DFT results

Within r²SCAN, the copper iron chromium sulfide CuFeCr4S8 (F-43m) (at 600 K) is found to have a frequency below which heat is carried (50%) of 56 cm-1 and a frequency below which heat is carried (90%) of 149 cm-1.
the barium indium antimonide Ba3In2Sb4 (Pnnm) was studied in r2SCAN+rVV10, where its bulk over shear modulus equals 1.73, its longitudinal sound speed equals 3.23 km/s, its transverse sound speed equals 1.85 km/s, its mean sound speed equals 2.06 km/s, its Debye temperature equals 182 K and its minimum lattice thermal conductivity equals 0.34 W/(m K).
Within r²SCAN, the Ta-Nb-Ru compound TaNb2Ru5 (Pbam) is found to have a resistivity times mean free path along worst axis of 32.8 ×10⁻¹⁶ Ω m².
In the lab, VRh (P4/mmm) at ambient pressure shows a volume of 13.58 Å³/atom (diffraction). Within PET-OMAD-S (machine-learned potential), L10 VRh (at 12 GPa) is found to have a volume of 12.6 Å³/atom.
Within HSE06 + spin-orbit coupling, electrons in As2TeSe2 (C2/m) is found to have a highest power factor over relaxation time (300 K) of 8.2 ×10¹⁰ W/(m K² s), a highest power factor over relaxation time (600 K) of 26 ×10¹⁰ W/(m K² s) and a highest power factor over relaxation time (900 K) of 48 ×10¹⁰ W/(m K² s).
the Hf-Pt-Bi compound Hf3Pt4Bi4 (I-42m) was studied in r²SCAN, where its volume equals 24.4 Å³/atom.
Within r²SCAN, the (110) face of Y-Pb compound YPb3 (Pm-3m) is found to have a work function of 3.56 eV.
the lutetium indium oxide LuInO3 (P6_3cm) (at 600 K) was studied in r²SCAN, where its cubic forces at classical thermal displacements percent of harmonic equals 23, its four phonon percent of heat carrying phonons scattering equals 8 and its tunnelling percent of conductivity equals 13.
the Y-Zr-Co compound Y2ZrCo2 (Immm) was studied in r²SCAN, where its volume equals 20.7 Å³/atom.
the Ca-Ag-Ga-Sn compound Ca2Ag4Ga3Sn (P-4m2) was studied in r²SCAN, where its states at the Fermi level equals 0.43 per eV per atom.
Experimentally, unstrained CdS (cubic, F-43m) has a band gap of 2.5 eV (298 K). Within DD-RSH-CAM, zincblende cadmium sulfide (F-43m) (+2.25% shear strain between [110] and [001]) is found to have a theoretical band gap of 2.55 eV.
calcium pyroantimonate (Ca2Sb2O7) (Fd-3m) (at 600 K) was studied in r²SCAN, where its median free path (heat carriers) equals 29 nm, its median speed (heat carriers) equals 3.9 km/s and its median lifetime (heat carriers) equals 5.5 ps.
Sc2Zn3In (Fmmm) was studied in r²SCAN, where its elastic constant (C44) equals 67.9 GPa, its elastic constant (C55) equals 54.5 GPa and its elastic constant (C66) equals 49.8 GPa.
Cu2ZnSiTeSe3 (Cm) (at 300 K) was studied in r²SCAN, where its lattice thermal conductivity (a) equals 5.5 W/(m K), its lattice thermal conductivity (b) equals 5.2 W/(m K) and its lattice thermal conductivity (c) equals 5.2 W/(m K).
Within PBEsol+DMFT at 600 K with a fixed double counting, the manganese titanium telluride Mn3TiTe4 (P-43m) (double counting: fixed, bands: pbesol, kelvin: 600) is found to have a magnetic ions' share of the states at the poorer edge of the gap by DMFT, taken as 0 if there is no gap or a wide band sets it of 0.00 % and a mean lasting moment of the Mn atoms by DMFT of 4.31 μB.
Experiment gives CuInTe2 (I-42d) a volume of 29.33 Å³/atom (diffraction). copper indium telluride (CuInTe2) (Pmn2_1) was studied in r2SCAN+rVV10, where its volume equals 29.9 Å³/atom.
Within r²SCAN, the W-Ni-Ru compound WNi2Ru (P4/mmm) is found to have a reflectance (450 nm) of 61 %, a reflectance (550 nm) of 64 %, a reflectance (633 nm) of 68 % and a reflectance (650 nm) of 67 %.
Within r2SCAN+rVV10, C26H16N8O2 (P-1) is found to have an electron density of states mass of 3.1 m_e, an effective density of conduction states at 300 K of 1.4e+20 per cm³, a distance to the next conduction band of 2.72 eV, a hole mass of 39 m_e, a hole density of states mass of 14 m_e and an effective density of valence states at 300 K of 1.3e+21 per cm³.
the Ti-Pd-Zn-In compound TiPd2Zn2In (P-3m1) was studied in r²SCAN, where its net magnetic moment equals 0.00 μB/atom.
Measurements on BaAu2In2 (Pnma) find a volume of 25.51 Å³/atom (293 K, diffraction). the Ba-Au-In compound BaAu2In2 (C2/m) was studied in r²SCAN, where its volume equals 27.0 Å³/atom.
Within r²SCAN, C on O's site next to C on O's site in monoclinic HfO2 (P21/c) (remark: C_O–C_O(+8) may not be converged; C_O–C_O(+6) may not be converged; the host may rearrange around C_O–C_O(+8); a level of C_O–C_O may be missing) is found to have a transition level above valence band (+8/+6) of -0.41 eV.
Ta4AuC2As (P-6m2) was studied in r²SCAN, where its theoretical band gap equals 0.00 eV.
The (10-2) face of Mg-Ag-In compound Mg3Ag6In (P2_1/m) was studied in r²SCAN, where its adsorption energy of H2O by r2SCAN equals -0.72 eV, its adsorption energy of NH3 by r2SCAN equals -0.92 eV and its adsorption energy of H2O less that of NH3 by r2SCAN equals 0.204 eV.
Within r2SCAN+rVV10, the sodium lead rhenium chloride Na2PbReCl8 (P2/m) is found to have an electron density of states mass of 11 m_e, an effective density of conduction states at 300 K of 9.3e+20 per cm³, a distance to the next conduction band of its spin of 0.12 eV, a hole mass of 0.91 m_e, a hole density of states mass of 2.7 m_e and an effective density of valence states at 300 K of 1.1e+20 per cm³.
the scandium chromium cobalt antimonide ScCrCo2Sb2 (Pmn2_1) was studied in r²SCAN, where its net magnetic moment equals 0.23 μB/atom.
the Zr-Ir-Bi compound ZrIrBi (F-43m) was studied in r2SCAN + spin-orbit coupling (remark: The undoped crystal's own electrons and holes change the coefficient by 10 μV/K or more up to 10¹⁸ per cm³ at 600 K and up to 10¹⁹ at 900 K, and the second set's often at heavier doping and lower temperature too. Those values, of which some even have their sign reversed, hang on the gap, and on giving electrons and holes the same relaxation time. HSE06 gives these bands a gap of 0.77 eV), where its undoped Seebeck coefficient (300 K) equals -466 μV/K, its undoped Seebeck coefficient (600 K) equals -214 μV/K and its undoped Seebeck coefficient (900 K) equals -124 μV/K.
the TiN(100)/AlB2-type YSi2(10-10) interface was studied in r2SCAN+rVV10, where its work of separation equals 1.17 J/m², its shortest distance across equals 1.89 Å and its contact potential equals -1.74 eV.
Cu2MgSnTe4 (I-42m) was studied in r2SCAN+rVV10 shifted to the HSE06 gap, where its theoretical onset above band gap equals 0.03 eV, its onset of direct absorption at 10 per μm equals 1.58 eV, its direct absorption at 589 nm equals 25 per μm and its efficiency of an ideal solar cell 0.5 μm thick by direct absorption equals 29.4 %.
Ge4TeSe3 (Pmn2_1) was studied in r2SCAN+rVV10, where its energy above hull equals 69 meV/atom, its cohesive energy equals 3.49 eV/atom, its density equals 5.62 g/cm³ and its formation energy with spin-orbit coupling equals -0.126 eV/atom.
the Sr-Ca-Mg-Ag compound SrCaMg2Ag4 (Pmm2) (+2.4% biaxial strain in the (010) plane, other dimensions held) was studied in HSE, where its theoretical band gap equals 0.00 eV.
Cmcm AgCuS(010) on Pnma CaSnO3(010) was studied in r2SCAN+rVV10 with HSE06 band edges, where its valence offset (film less substrate) equals 2.52 eV and its conduction offset (film less substrate) equals -0.56 eV.
Within r²SCAN, the Pd-Au-In compound Pd2Au2In (C2/m) is found to have a volume of 16.9 Å³/atom.